{"formula": "double perovskite barium magnesium tungstate", "sg": "Fm-3m, no. 225", "xc": "r2SCAN+U", "net spin moment [μB per atom]": 0.00}
{"formula": "Sc₂Mg₃Ni₂", "sg": "Cmmm, no. 65", "xc": "r2SCAN", "net spin moment [μB per atom]": 0.00}
{"formula": "Hg₂AuGaO₄", "sg": "P2/m, no. 10", "xc": "r2SCAN", "volume per atom [Å3/atom]": 15.0}
{"formula": "B1 silver monochloride", "case": "pressurized to 6 GPa", "xc": "LDA", "computed smallest valence-to-conduction band gap at the same k-point [eV]": 3.434, "expt.": "AgCl (Fm-3m) at ambient pressure: smallest direct gap = 5.1 eV (roughly, at an unstated temperature, from the absorption edge)"}
{"formula": "CoAs2", "sg": "P21/c", "xc": "r2SCAN", "D_calc [g/cm3]": 7.54, "formation energy ΔEcp relative to the most competing phases [meV per atom]": -24, "cohesion energy [eV atom⁻¹]": 3.77, "expt.": "density = 7.2 g/cm³"}
{"formula": "TiAgGa₂", "sg": "I-4m2, no. 119", "xc": "PBEsol", "intrinsic resistivity at 300 K [uOhm cm]": 32.2}
{"formula": "VMoN₂", "sg": "Imm2, no. 44", "xc": "PBEsol", "intrinsic resistivity at 300 K [uOhm cm]": 12.3}
{"formula": "tr3-calcium disilicide", "xc": "LDA", "D(E) averaged from about 0.2 eV below to about 0.2 eV above EF [states/eV per atom]": 0.285, "mean carrier speed at the Fermi energy [10⁵ m/s]": 4.076}